DFT results

We ran r2SCAN on Pd2HfIn in Fm-3m, cubic and found that its average C_abs/V of a small sphere in water (λ = 700–1350 nm) is 6.2 μm² per μm³ and its average C_abs/V of a small sphere in water (λ = 400–700 nm) is 19.5 μm² per μm³.

When TiTaMo2Si8 in C222, orthorhombic is calculated with optB88-vdW (remark: doubtful: it includes the strain energy of another functional's geometry), the formation energy is -0.3 eV/atom.

When Ba2CrTcO6 in P6_3mc, hexagonal is calculated with r2SCAN+U, the formation energy is -2.6 eV/atom.

We ran r2SCAN+U on LiMg2MnO4 in C2/c and found that its largest atom-resolved magnetic moment is 3.47 μB, its magnetic polarization J is 0.64 T, its magnitude of the spin polarisation of the Fermi-level density of states is 100 % and its energy of the lowest non-ferromagnetic order relative to the ferromagnetic state is 11.3 meV per magnetic atom.

When Cs4Cu3F8 in Immm, orthorhombic is calculated with PBE, the theoretical VBM–CBM gap is 0.6 eV.

When ordered K0.5Li0.5ScSe2 in R-3m, rhombohedral is calculated with r2SCAN+rVV10, the weight loss as selenium in the first decomposition step is 7.0 %.

We ran PBEsol+DMFT at 300 K with a fixed double counting, paramagnetic on FeNiP in Pnma, orthorhombic (double counting: fixed, kelvin: 300) and found that its DMFT-calculated electronic gap of the paramagnet is 0.0 eV, its m*/m_DFT from DMFT is 3.1, its DMFT-calculated electronic heat capacity coefficient per f.u. is 39.8 mJ/(mol K²), its max. long-lived local moment m_z (DMFT, PM phase) is 0.9 μB and its largest single-axis instantaneous local moment from dynamical mean-field theory is 1.99 μB.

We ran HSE06+D3 on SnS in Pmn2_1, orthorhombic and found that its total magnetic moment per atom is 0.0 Bohr magnetons per atom.

We ran LDA on a sheet of In2GaSe3 in P1, triclinic (layer number N = 1) and found that its cleavage energy E_cl is 0.2 J/m^2.

When a sheet of HfSn2TeSe5 is calculated with PET-MAD-S 1.6 (machine-learned potential), the alloy formation energy referenced to the corresponding HfSn2Se6 and HfSn2Te6 sheets is 4.917 meV per atom.

We ran r2SCAN on MoB3 in R-3m, rhombohedral and found that its atomic volume is 9 Å3/atom.

When Rb2(OH)2·H2O in Amm2 is calculated with r2SCAN+rVV10, the formation energy is -1.3 eV/atom.

When Na3ICl2 in Cmcm, orthorhombic is calculated with PBE, the density is 2.26 g/cc, the energy relative to the most stable decomposition products is 50 meV per atom and the cohesive energy is 2.84 eV/atom.

When alpha-Sn in Fd-3m (-0.5% biaxial strain in the (001) plane) is calculated with GFN1-xTB (tight binding), the wavenumber of the lowest-lying optical phonon at the Brillouin zone centre (negative if imaginary) is 213.8 cm-1.

When Ca5Rh9Pb2B2 in P-6m2, hexagonal is calculated with r2SCAN, the atomic volume is 17 Å3/atom.

We ran r2SCAN on K2SrTa2O7 in I4/mmm and found that its density is 6.16 g/cc, its energy relative to the most stable decomposition products is -63 meV per atom and its cohesive energy is 6.28 eV/atom.

When NaCON in R-3c, rhombohedral is calculated with HSE06, the theoretical min. direct gap is 6.32 eV. Measurements on NaCON (R-3c) find an optical gap of 5.06 eV (powder, UV/Vis absorption edge).

When TaNbN in P3m1, trigonal is calculated with r2SCAN, the Debye temperature (elastic) is 438.6 K.

We ran HSE06 on KAg3F4 in Pm-3m, cubic and found that its theoretical VBM–CBM gap is 2.1 eV.

We ran PBEsol on Li2MnN2 in P-3m1, trigonal (-1.5% [1-100] uniaxial strain) and found that its wavenumber of the lowest-lying optical phonon at the Brillouin zone centre (negative if imaginary) is 312.0 cm-1.

We ran PET-MAD-S 1.6 (machine-learned potential) on TaNb2C3 in P-3m1, trigonal and found that its atomic volume is 11 Å3/atom.

When half-Heusler ScNiSb (+2.25% (001) biaxial strain) is calculated with PET-OMAD-S+D3(BJ) (machine-learned potential), the strain energy E_s is 12.73 meV per atom and the average in-plane stress (σ_xx + σ_yy)/2 (tensile > 0) is 4.968 GPa.

We ran r2SCAN, with polar phonons by Feynman's polaron on MgBeSe2 in I-42d, tetragonal and found that its phonon-renormalised electron mass (Fröhlich polaron) is 0.437 m_0.

We ran PBEsol on CuAu-ordered Ga0.5Al0.5As (uniaxial ε_[001] = -3.6%, ε_⊥ = 0) and found that its average distance from each atom to its closest neighbor is 2.424 angstrom, its minimum first-shell distance around As is 2.423 angstrom and its longest As–neighbour distance in the first coordination sphere is 2.428 angstrom.

We ran PET-OMat-S (machine-learned potential) on TiNbO4 in Cmmm and found that its atomic volume is 11 Å3/atom.

When ZnGeN2 in R-3m (-1% biaxial strain in the (0001) plane) is calculated with PBEsol, the K_0 is 232 GPa.

When KCuS2 in Cmcm is calculated with HSE06, the theoretical min. direct gap is 1.88 eV.

When BaMg2Bi2 in P-3m1, trigonal is calculated with r2SCAN+rVV10, the average electron effective mass is 0.34 m_0.

When AsSeI in P3m1 (gap: own, wavelength: 589, thickness: 500) is calculated with r2SCAN, the birefringence at 589 nm is 1.273.

We ran r2SCAN on K2CdO2 in Pbcn, orthorhombic and found that its theoretical Kane energy at the minimum direct band gap is 0.65 eV.

We ran PBE on BaGa2Se4 in P4/nbm, tetragonal and found that its atomic volume is 30 Å3/atom.

We ran r2SCAN+rVV10 on RbRh2Te2 in I4/mmm, tetragonal (remark: the magnetic order is undecided) and found that its total magnetic moment per atom is 0.2 Bohr magnetons per atom.